[HSE06] ordered Ga1.5Al0.5P0.5As0.5Bi (space group Pmm2, no. 25) (remark: doubtful: it includes the strain energy of another functional's geometry): formation energy from the elements = -0.2 eV per atom
[LDA] ordered Mg0.25Zn0.75S0.75Se0.25 (space group P3m1, no. 156): formation energy from the elements = -1.0 eV per atom
[r2SCAN+rVV10] BCsF4 (space group Pnma, no. 62): formation energy from the elements = -3.3 eV per atom [lab value: formation enthalpy -1888 kJ/mol (298.15 K, National Bureau of Standards critical evaluation of thermochemical measurements)]
[SevenNet-l3i5 (machine-learned potential)] ordered Sc0.2Ga0.4Al0.4N (space group R3m, no. 160): formation energy from the elements = -1.1 eV per atom
[r²SCAN] Y5PtAg2 (space group Pbam): formation energy from the elements = -0.5 eV per atom
[PET-MAD-S 1.6+D3(BJ) (machine-learned potential)] BeS2Se2Zn3 (space group R3m, no. 160): formation energy from the elements = -1.0 eV per atom
[r2SCAN+rVV10] CsNa2Cl3 (cesium sodium chloride) (space group Immm, no. 71): formation energy from the elements = -2.2 eV per atom
[revTPSS] Ir2ZnB2 (iridium zinc boride) (space group I4/mmm, no. 139): formation energy from the elements = -0.2 eV per atom
[r²SCAN] La-V-Al compound LaVAl2 (space group P63/mmc, no. 194): formation energy from the elements = -0.4 eV per atom
[GGA-PBEsol] TiPtNi2 (space group P4/mmm): formation energy from the elements = -0.7 eV per atom
[GGA-PBEsol] Mo-Co-Ni-Al compound MoCoNi2Al2 (space group I4/mmm, no. 139): formation energy from the elements = -0.4 eV per atom
[LDA] Ir3Ge (iridium germanide) (space group Fm-3m, no. 225): formation energy from the elements = 0.4 eV per atom